DFT results

Crystal & Symmetry & System & Theory & Remark & Result & experimental value \\
\hline
K4TlI5 & I4/mmm & - & r²SCAN+rVV10 & - & average Bader volume of K 22.8 Å^3; average Bader volume of Tl 34.2 Å^3; average Bader volume of I 60.4 Å^3 & - \\
tetragonal YCo₂BP & No. 107 & - & DFT-r2SCAN & - & Fermi-level DOS projected onto Y 4d orbitals (per eV per Y atom) 0.43; Fermi-level DOS projected onto Co 3d orbitals (per eV per Co atom) 0.53; Fermi-level DOS projected onto B 2p orbitals (per eV per B atom) 0.067; Fermi-level DOS projected onto P 3p orbitals (per eV per P atom) 0.24 & - \\
tetragonal BaCrF₄ & No. 140 & - & r²SCAN+U and HSE06 & - & ω_LO,max 565 cm-1 & - \\
F-43m SiC(110) on F-43m GaN(110) & - & - & r²SCAN+rVV10 with HSE06 band edges & - & VBO (film − the substrate) 0.634 eV; CBO (film − the substrate) -0.147 eV & the interface of SiC with GaN: valence band offset = 1.02 eV (in size, on 6H-SiC, type-II), conduction band offset = 0.62 eV (in size, on 6H-SiC, type-II) \\
AuSbTe & C2/c & - & r²SCAN+rVV10 & - & electron density-of-states effective mass 0.96 m_0; N_C (300 K) 2.4e+19 cm^-3; energy separation to the next conduction band 0.36 eV; m_h* 0.24 m_0; valence band DOS mass 0.74 m_0; N_V (300 K) 1.6e+19 cm^-3 & - \\
orthorhombic TaNi₂Pd & No. 59 & - & DFT-r2SCAN & - & volume per atom 13.1 A^3/atom & - \\
monoclinic CsTl₂NpCl₆ & No. 14 & - & r²SCAN+U & - & distance between the nearest neptunium and chlorine atoms 2.75 Å; distance between the nearest thallium and chlorine atoms 3.13 Å; distance between the nearest cesium and chlorine atoms 3.37 Å & - \\
tetragonal ordered Sn₀.₅Ge₀.₅S₀.₂₅Se₀.₇₅ & No. 139 & - & SCAN & - & calculated energy gap 0.00 eV & - \\
monoclinic Eu₂ScMoO₆ & No. 14 & - & r²SCAN+U & One compound that might be among its lowest competing phases, Eu4Mo4O11 (from the Materials Project, space group Pbam, with 76 atoms in its primitive cell), went uncalculated, so the energy above the hull may be too low & energy above hull (E_hull) 0.0 meV/atom & - \\
orthorhombic Co₆HfTi₂Si₆ & No. 69 & - & r²SCAN+rVV10 & - & calculated energy gap 0.00 eV & - \\
IrBiO4 & - & (001) film, about 7 Å thick (on the ordered crystal's own axes), with P for the outermost Bi & DFT-HSE06 & - & IP 7.68 eV & - \\
hexagonal NbAu₂ & No. 191 & - & WC & - & density of states N(E) averaged over approximately E_F ± 0.2 eV 0.315 states/eV per atom; mean Fermi speed 6.073 10⁵ m/s & - \\